Calculated properties

When CuBS2 (I-42d) is measured, the optical gap is 3.61 eV (at an unstated temperature, by diffuse reflectance, on a powder). At the r2SCAN+rVV10 level, CuBS2 (I-42d) shows a theoretical minimum vertical gap between the valence and conduction bands of 1.91 eV.

When AgGaO2 (β, cristobalite structure, Pna21) is measured, the band gap is 2.18 eV. At the hybrid DFT (HSE06) level, delafossite silver gallium oxide (R-3m, No. 166) shows a theoretical minimum vertical gap between the valence and conduction bands of 3.45 eV, a mass density of 7.23 g/cm^3 and a formation energy ΔEcp relative to the most competing phases of -36 meV per atom.

At the DFT (PBEsol) level, sodium pyrosilicate (Na6Si2O7) (R-3, No. 148) shows a theoretical minimum vertical gap between the valence and conduction bands of 3.42 eV.

At the DFT (PBEsol) level, AcAl11GeO17N2 (Cmc2_1, No. 36) shows a theoretical minimum vertical gap between the valence and conduction bands of 3.98 eV.

According to r2SCAN+rVV10, RbScSe2 (R-3m, No. 166) has a theoretical minimum vertical gap between the valence and conduction bands of 2.37 eV.

At the hybrid DFT (HSE06) level, ordered Na2.5Li0.5Bi (R-3m, No. 166) shows a theoretical minimum vertical gap between the valence and conduction bands of 0.28 eV.

At the hybrid DFT (HSE06) level, SnGeO3 (R-3, No. 148) shows a theoretical minimum vertical gap between the valence and conduction bands of 4.14 eV, a theoretical SOC-corrected band gap of 3.69 eV, a mass density of 4.92 g/cm^3 and a formation energy ΔEcp relative to the most competing phases of -27 meV per atom.

At the hybrid DFT (HSE06) level, Sr7ClF13 (P3) shows a theoretical minimum vertical gap between the valence and conduction bands of 7.75 eV.

At the hybrid DFT (HSE06) level, LuCu3Se2I2 (R3m, No. 160) shows a theoretical minimum vertical gap between the valence and conduction bands of 1.83 eV, a mass density of 6.37 g/cm^3 and a formation energy ΔEcp relative to the most competing phases of 18 meV per atom.

According to hybrid DFT (HSE06), beta-cadmium uranate has a theoretical minimum vertical gap between the valence and conduction bands of 3.92 eV.

At the rev-vdW-DF2 level, Na3AgTe2 (Ibam, No. 72) shows a theoretical minimum vertical gap between the valence and conduction bands of 2.09 eV.

At the hybrid DFT (HSE06) level, K3TaS4 (I-43m, No. 217) shows a theoretical minimum vertical gap between the valence and conduction bands of 3.51 eV, a mass density of 2.96 g/cm^3 and a formation energy ΔEcp relative to the most competing phases of 35 meV per atom.

At the hybrid DFT (HSE06) level, CsHoCdTe3 (Cmcm, No. 63) (remark: 4f levels left out) shows a theoretical minimum vertical gap between the valence and conduction bands of 2.30 eV.

At the hybrid DFT (HSE06) level, Rb2NaSbCl6 (Fm-3m, No. 225) shows a theoretical minimum vertical gap between the valence and conduction bands of 4.09 eV.

According to hybrid DFT (HSE06), tetragonal cesium tin tribromide has a theoretical minimum vertical gap between the valence and conduction bands of 0.92 eV.

At the hybrid DFT (HSE06) level, thallium(I) fluoride (TlF) (P-43m, No. 215) shows a theoretical minimum vertical gap between the valence and conduction bands of 3.22 eV.